- L12 TiPd3: rev-vdW-DF2 softest optical mode frequency at q = 0 (negative if unstable) 136.9 1/cm
- tetragonal TiGe3 (I4/mmm): rev-vdW-DF2 softest optical mode frequency at q = 0 (negative if unstable) 43.84 1/cm
- NaCl-type cesium fluoride, -2% biaxial strain parallel to (001): GGA-PBEsol softest optical mode frequency at q = 0 (negative if unstable) 100.5 1/cm
- cubic lanthanum dihydride, +1% biaxial strain parallel to (001): GGA-PBEsol softest optical mode frequency at q = 0 (negative if unstable) 828.4 1/cm, e-ph resistivity at 300 K (I ∥ ab) 16.97 uOhm cm, phonon resistivity ρph parallel to c at T = 300 K 15.83 uOhm cm, dimensionless electron–phonon coupling λel-ph 0.198, electron MFP at 300 K 10.40 nm; vs measured: unstrained LaH2 (Fm-3m): resistivity 30 μΩ cm (295 K)